Mg2AgGa2Al2 in C2/m / r2SCAN / colour CIELAB (L*) 88 / colour CIELAB (a*) 0.00 / colour CIELAB (b*) -2 / colour CIELAB (C*) 2
CaNiRuO6 in C2 / r2SCAN+U / log moment slope with log volume 0.08
Cd2Sn2AsP3 in C2 / r2SCAN / density 4.99 g/cm³ / energy above competing phases 2 meV/atom / cohesive energy 2.89 eV/atom
Sr4Fe6O13 in Iba2 / r2SCAN+U / net moment 0.0 μB/atom
Cs2KUBr6 in Fm-3m / r2SCAN+U / electrons per atom (filled shells, Cs 5p) 6.0 / band centre from the valence band top (filled shells, Cs 5p) -9.50 eV / electrons per atom (filled shells, K 3p) 6.0 / band centre from the valence band top (filled shells, K 3p) -14.01 eV / electrons per atom (filled shells, U 6d) 1.8 / electrons per atom (filled shells, U 5f) 3.2
Hf2CrMn in Fm-3m, -1% uniaxial strain along [111] / MACE-MPA-0 (machine-learned potential) / energy relative to the unstrained cell 0.673 meV/atom / uniaxial stress, positive in tension -1.335 GPa
Ag5Al2 in P-1, point defect In_{Al}, 1 of 8 replaced / N12 / density of states within about 0.4 eV of the Fermi level 0.279 states/eV per atom
Cs4H3F in I4/mmm / SevenNet-0 (machine-learned potential) / energy of formation -0.8 eV/atom
Sr3Ga2Ge4 in C2/m / r2SCAN / resistivity times mean free path along worst axis 36.8 ×10⁻¹⁶ Ω m²
Ta5V in P-3m1 / PBEsol (remark: doubtful) / density of states within about 0.2 eV of the Fermi level 1.354 states/eV per atom
ordered Mg0.5Cd0.5O in R-3m / r2SCAN shifted to the HSE06 gap / onset of direct absorption at 1 per μm 3.52 eV / calculated onset above band gap 0.59 eV / onset of direct absorption at 10 per μm 4.01 eV / direct absorption at 589 nm 0.00 per μm / efficiency of an ideal solar cell 0.5 μm thick by direct absorption 1.0 %
C10H14S2 in C2/c / r2SCAN+rVV10 shifted to the HSE06 gap / refractive index at 589 nm (at 32° from c) 1.69 / refractive index at 589 nm (at 12° from a) 1.82 / refractive index at 589 nm (along b) 1.90
LuIrGe in Pnma / r2SCAN / elastic constant (C11) 242 GPa / elastic constant (C12) 77.0 GPa / elastic constant (C13) 114 GPa / elastic constant (C22) 257 GPa / elastic constant (C23) 144 GPa / elastic constant (C33) 254 GPa
MnCo3 in Immm / r2SCAN + SOC / spin magnetisation 2.31 T; vs experimental value: Co0.75Mn0.25 (alloy, Fm-3m): saturation moment per atom 0.5 μB (magnetisation)
LiPd(10-10)/YTaO4(010) Schottky contact / r2SCAN+rVV10 with HSE06 band edges (remark: this method failed a lab check: a barrier's change between two metals on one substrate) / electron barrier 0.919 eV / hole barrier 4.71 eV
rhombohedral Al2O3(0001) with a PbS(111) overlayer / r2SCAN+rVV10 with HSE06 band edges / valence offset (film less substrate) 3.93 eV / conduction offset (film less substrate) -3.83 eV